[r2SCAN meta-GGA] MgMoO₄ in No. 14: atomic volume = 27 Å³ per atom [experiment: MgMoO4 (C2/m): volume 13.23 Å³/atom (293 K, diffraction)]
[Stillinger-Weber (force field)] Cd₆S₅Se in No. 160: atomic volume = 25 Å³ per atom
[r2SCAN+rVV10] Mg₆ZnAlSbTe₇ in No. 28: atomic volume = 32 Å³ per atom
[r2SCAN meta-GGA] CuZr in Pm-3m, +4.5% uniaxial strain along [111]: atomic volume = 17 Å³ per atom
[r2SCAN meta-GGA] Mg₃RuO₅ in No. 31: atomic volume = 10 Å³ per atom
[r2SCAN meta-GGA] LaY₂In in No. 25: atomic volume = 31 Å³ per atom
[r2SCAN meta-GGA] HfFeAl₅ in No. 123: atomic volume = 16 Å³ per atom
[DFT (PBEsol)] Sc₂In₃YP₆ in No. 156: atomic volume = 20 Å³ per atom
[MACE-MPA-0 (machine-learned potential)] HfTiSe₄ in No. 31: atomic volume = 26 Å³ per atom
[PBE0] cubic PbZrO₃ in No. 221: atomic volume = 14 Å³ per atom [experiment: PbZrO3 (Pbam): volume 14.25 Å³/atom (300 K, diffraction)]
[r2SCAN+U+rVV10] Bi₂FePdO₆ in No. 7: atomic volume = 13 Å³ per atom
[WC] Cd₃ZnO₄ in No. 215, -1% biaxial strain parallel to (110): atomic volume = 15 Å³ per atom